First-principles data

Q: What does optPBE-vdW give for Al2 Hf2 Li1 Ni3 (P3m1) (remark: doubtful: it includes the strain energy of another functional's geometry)?
A: The formation energy per atom is -0.47 eV atom⁻¹.

Task: estimate the r²SCAN result for Ho1 Mn1 Sn2 (P2<sub>1</sub>/m).
Answer: density ρ 7.95 g/cm³, E<sub>hull</sub> (compound itself excluded from the hull) 181 meV/atom and electronic DOS g(E<sub>F</sub>) 0.50 per eV per atom

Task: estimate the HSE06 result for BaSrTe2O6 (R-3) (remark: without LO-TO splitting).
Answer: highest phonon wavenumber at q = 0 (without LO–TO splitting) 753 cm-1

Task: estimate the r²SCAN result for the crystalline W<sub>3</sub>Pt–zirconia interface, interfacial oxygen 7 nm⁻² (remark: a learned potential made the glass; this method failed its lab check).
Answer: eWF 4.755 eV

Task: estimate the r²SCAN result for Ge2 Nd1 Pd2 (I4/mmm).
Answer: interband imaginary permittivity ε″ at 3 eV 8.7 and interband imaginary permittivity ε″ at 5 eV 8.3

Task: estimate the PBEsol result for a neutral Pt vacancy (VPt) in Ba1 Pt1 (P6<sub>3</sub>/mmc).
Answer: net magnetic moment of the vacancy supercell relative to the pristine supercell 0.00 Bohr magnetons

Task: estimate the r2SCAN+U result for a (001)-oriented K2NiF4-type Sr<sub>2</sub>CrO<sub>4</sub> surface (O termination above Sr, from the bulk band edges).
Answer: surface EA 2.61 eV

Q: What does PBEsol give for Al3 As4 Ga5 Sb4 (Amm2) (+1.5% uniaxial strain along [100])?
A: The volume is 25.9 Å3/atom.

Task: estimate the r2SCAN+rVV10 result for Bi2 Hf3 Te2 (C2/m).
Answer: shortest Hf–Te distance 2.86 Å and shortest Hf–Bi distance 2.95 Å

Task: estimate the r²SCAN result for Ba3Cu4Si2 (C2/m).
Answer: interband imaginary permittivity ε″ at 3 eV 7.6 and interband imaginary permittivity ε″ at 5 eV 4.9

Q: What does r2SCAN+rVV10 give for Ba1 La2 S4 (Pnma)?
A: The Pugh's ductility index (B/G) is 1.91, the P-wave velocity V<sub>P</sub> is 4.49 km/s, the shear wave velocity is 2.49 km/s, the mean sound speed is 2.77 km/s, the Debye temperature θ<sub>D</sub> is 273 K and the κ<sub>L</sub>,min is 0.58 W m⁻¹ K⁻¹.

Q: What does r²SCAN give for Ti2Ir3Ga2 (R-3m)?
A: The mean Bader basin volume V<sub>Bader</sub> of Ti is 9.2 Å³, the mean Bader basin volume V<sub>Bader</sub> of Ir is 21.3 Å³ and the mean Bader basin volume V<sub>Bader</sub> of Ga is 13.8 Å³.

Q: What does HSE06 give for Zr3AuN (Pm-3m)?
A: The lowest ω<sub>opt</sub>(Γ) (< 0 if imaginary) is 86.16 cm-1.

Q: What does r²SCAN give for Fe1 H6 Li4 (R-3c)?
A: The effective mass of electrons is 1.20 m_e.

Task: estimate the r²SCAN result for F2 Mg1 (I4<sub>1</sub>/amd) (at 300 K).
Answer: 50% thermal conductivity accumulation frequency at 100 nm grain size 135 cm-1 and 90% thermal conductivity accumulation frequency at 100 nm grain size 317 cm-1

Task: estimate the HSE06 result for Al2 Ca1 O6 Si1 (P2<sub>1</sub>/c).
Answer: calculated bandgap 6.77 eV

Q: What does r²SCAN give for Zr3TiRh4 (P4/mmm)?
A: The EFG tensor eigenvalue V<sub>zz</sub> for Ti is 0.81 ×10²¹ V/m², the EFG asymmetry parameter η at the Ti site is 0.00, the Ti quadrupolar coupling magnitude is 4.82 MHz and the highest NQR transition frequency for Ti is 1.03 MHz.

Q: What does HSE06 give for Cu1 In1 O3 S1 Sr2 (P4/nmm)?
A: The calculated minimum direct band gap is 2.01 eV and the calculated E<sub>g</sub> (with SOC) is 1.99 eV.
In the lab, it shows a band gap of 2.29 eV (powder, diffuse reflectance).

Q: What does r²SCAN give for Al1 Pt1 Rh1 (Pnma)?
A: The density of states at the Fermi level with spin-orbit coupling is 0.63 per eV per atom and the cohesion energy calculated with SO coupling is 5.49 eV atom⁻¹.

Task: estimate the r²SCAN result for Ge2 Sr5 (C2/c).
Answer: shear modulus μ 14.1 GPa, E 35.1 GPa, Poisson's coefficient ν 0.25, density ρ 3.64 g/cm³, bulk modulus 23.2 GPa and A^U 0.59

Q: What does r²SCAN give for O8 P1 V1 Y2 (I-4m2)?
A: The wavenumber of the most intense infrared band is 835 cm-1, the absolute infrared intensity of the most intense band is 3285 km/mol, the total infrared intensity is 10733 km/mol and the maximum polar LO phonon wavenumber is 1104 cm-1.

Task: estimate the r²SCAN result for Cu2AgAu2Zn2 (C2/m).
Answer: formation energy per atom -0.10 eV atom⁻¹

Task: estimate the r²SCAN result for O4 Se1 Si1 Y2 (Pbcm).
Answer: electronic contribution to the dielectric constant 4.77, ionic dielectric constant ε<sub>ion</sub> 14.2, refractive index n 2.18, optical birefringence 0.025, electronic zero-frequency reflectivity R(0) 0.138 and α<sub>e</sub> 15.0 Å³ per formula unit

Task: estimate the r2SCAN+rVV10 result for F5 Nb1 (Pmc2<sub>1</sub>).
Answer: conduction-band effective mass along a 2.0 m_e

Q: What does r2SCAN0 give for TlCuSe2 (I-42d)?
A: The formation energy per atom is -0.40 eV atom⁻¹.
Measurements on TlCuSe2 (I-42d) find a formation enthalpy of -97.2 kJ/mol (298 K, EMF).

Q: What does r²SCAN give for Ir2 S3 (R-3c)?
A: The distance to the convex hull is 0.0 meV/atom, the cohesive energy E<sub>c</sub> is 5.13 eV atom⁻¹, the density ρ is 9.74 g/cm³ and the E<sub>form</sub> (SOC) is -0.503 eV atom⁻¹.
Experiment gives Ir2 S3 (Pbcn) a cohesive energy of 5.06 eV per atom and a formation enthalpy of -234 kJ/mol, or -0.485 eV/atom. Experiment gives Ir2 S3 (orthorhombic, Pbcn) a density of 10.2 g/cm³ (298 K).

Q: What does r2SCAN shifted to the HSE06 gap give for Ba2 F8 Nb1 (Cm)?
A: The n<sub>∞</sub> is 1.58, the electronic contribution to the dielectric constant is 2.51, the optical constant n at 589 nm is 1.60, the optical birefringence (λ → ∞) is 0.012, the double refraction for 589 nm light is 0.016 and the absorption threshold for vertical transitions at α = 1 μm⁻¹ is 3.76 eV.

Task: estimate the r²SCAN result for Ga2 S1 Se1 Te1 (Cc).
Answer: formation energy per atom -0.66 eV atom⁻¹

Q: What does r²SCAN give for a neutral N vacancy (VN) in Hf4 N4 Zr1 (I4/m) (36-atom cell)?
A: The near-Fermi-level density of states (DOS, window half-width ≈ 0.4 eV) is 0.367 states/eV per atom.

Task: estimate the r²SCAN result for In3 Sn1 Sr4 (Pmm2).
Answer: magnetic moment 0.00 μB/atom

Task: estimate the AM05 result for Al8 Hf1 Sc3 (P3m1) (remark: doubtful: it includes the strain energy of another functional's geometry).
Answer: formation energy per atom -0.47 eV atom⁻¹

Task: estimate the LDA result for Cu2 Mo1 Ni1 (P4mm) (remark: doubtful: the average over energy may be far from the value at the Fermi level itself, and can even change the other way).
Answer: near-Fermi-level density of states (DOS, window half-width ≈ 0.2 eV) 0.648 states/eV per atom